1. cubic Li2CuSn in F-43m: DFT-r2SCAN resistivity ρ at 300 K 7.4 μΩ cm
2. B2 ruthenium aluminide in Pm-3m: DFT-PBEsol resistivity ρ at 300 K 6.7 μΩ cm [expt.: resistivity = 14.3 μΩ cm (polycrystal, 300 K, van der Pauw)]
3. alpha-tantalum hemicarbide in P-3m1: DFT-r2SCAN resistivity ρ at 300 K 14.0 μΩ cm [expt.: resistivity = 49 μΩ cm (293 K)]
4. hcp Cd in P63/mmc, +1.6% uniaxial strain along [0001]: DFT-PBEsol resistivity ρ at 300 K 13.1 μΩ cm [expt.: unstrained Cd (P63/mmc): resistivity = 6.83 μΩ cm (273 K, electrodeposit)]
5. hexagonal tungsten carbide in P-6m2, under 5 GPa pressure: DFT-r2SCAN resistivity ρ at 300 K 12.0 μΩ cm [expt.: WC (P-6m2) at ambient pressure: resistivity = 19.2 μΩ cm (printed as conductivity)]
6. gamma titanium aluminide, uniaxial strain ε = -2.4% along [110]: DFT-PBEsol resistivity ρ at 300 K 19.6 μΩ cm [expt.: unstrained TiAl (phase not stated): resistivity = 48.5 μΩ cm (fused sample)]
7. L10 MgIn: DFT-r2SCAN resistivity ρ at 300 K 5.4 μΩ cm
8. cubic SrNa in Pm-3m: DFT-PBEsol resistivity ρ at 300 K 6.9 μΩ cm
9. tetragonal LaNi2GeP in I4mm: DFT-PBEsol resistivity ρ at 300 K 22.5 μΩ cm
10. LaAuGe in P63mc, -1.5% biaxial strain in the (0001) plane: DFT-PBEsol (remark: doubtful) resistivity ρ at 300 K 98.0 μΩ cm
11. hexagonal IrAl3 in P63/mmc: DFT-r2SCAN resistivity ρ at 300 K 25.8 μΩ cm
12. rock-salt TiC in Fm-3m, +0.8% biaxial strain in the (001) plane: DFT-r2SCAN resistivity ρ at 300 K 12.5 μΩ cm [expt.: unstrained TiC (face-centred cubic, Fm-3m): resistivity = 68 μΩ cm (298 K)]
13. tetragonal GeP in I4mm: DFT-r2SCAN resistivity ρ at 300 K 6.4 μΩ cm
14. B32 NaIn, (001) biaxial strain, ε_∥ = +2.4%, ε_⊥ = 0: DFT-r2SCAN (remark: doubtful) resistivity ρ at 300 K 28.3 μΩ cm
15. CsCl-type ZrRu, under 6 GPa pressure: DFT-r2SCAN resistivity ρ at 300 K 5.7 μΩ cm
16. cubic YB6 (yttrium hexaboride) in Pm-3m, under 2.5 GPa pressure: DFT-r2SCAN (remark: doubtful) resistivity ρ at 300 K 50.2 μΩ cm [expt.: YB6 (Pm-3m) at ambient pressure: resistivity = 40 μΩ cm (293 K)]
17. tetragonal RbRh2P2 in I4/mmm: DFT-r2SCAN resistivity ρ at 300 K 20.3 μΩ cm
18. hexagonal molybdenum phosphide, under 16 GPa pressure: DFT-r2SCAN resistivity ρ at 300 K 8.9 μΩ cm
19. tetragonal TiMoN in I41md: DFT-PBEsol resistivity ρ at 300 K 96.9 μΩ cm
20. tetragonal ThSbSe in P4/nmm: DFT-r2SCAN resistivity ρ at 300 K 21.0 μΩ cm
21. L12 scandium trialuminide, under 2.5 GPa pressure: DFT-PBEsol resistivity ρ at 300 K 5.7 μΩ cm
22. trigonal Sc3CS2 in P-3m1: DFT-r2SCAN resistivity ρ at 300 K 22.8 μΩ cm
23. antiperovskite Ti3InC in Pm-3m: DFT-PBEsol resistivity ρ at 300 K 40.3 μΩ cm
24. Li3IrH2 in P-3m1: DFT-PBEsol resistivity ρ at 300 K 19.5 μΩ cm
25. purple plague (AuAl2) in Fm-3m, (110) biaxial strain, ε_∥ = +1.6%, ε_⊥ = 0: DFT-PBEsol resistivity ρ at 300 K 6.2 μΩ cm [expt.: unstrained AuAl2 (face-centred cubic, Fm-3m): resistivity = 7.9 μΩ cm]
26. AuGa2 in Fm-3m, +3% uniaxial strain along [001]: DFT-PBEsol resistivity ρ at 300 K 9.7 μΩ cm [expt.: unstrained AuGa2 (Fm-3m): resistivity = 12.9 μΩ cm (293 K, quoted from Jan and Pearson)]
27. trigonal TiWN in P3m1, at the lattice parameters of TiWC: DFT-r2SCAN resistivity ρ at 300 K 21.1 μΩ cm
28. hexagonal NiSe in P63/mmc: DFT-r2SCAN resistivity ρ at 300 K 31.1 μΩ cm
29. α-hafnium, shear strain of +3% between the [0001] and [11-20] directions: DFT-PBEsol resistivity ρ at 300 K 31.8 μΩ cm [expt.: unstrained Hf (P63/mmc): resistivity = 29.4 μΩ cm (273 K)]
30. rhombohedral Zr2CN in R3m: DFT-PBEsol resistivity ρ at 300 K 21.5 μΩ cm
31. cubic NbWMo2 in Fm-3m: DFT-PBEsol (remark: doubtful) resistivity ρ at 300 K 5.0 μΩ cm
32. rhombohedral V2IrBe3 in R-3m: DFT-r2SCAN resistivity ρ at 300 K 39.3 μΩ cm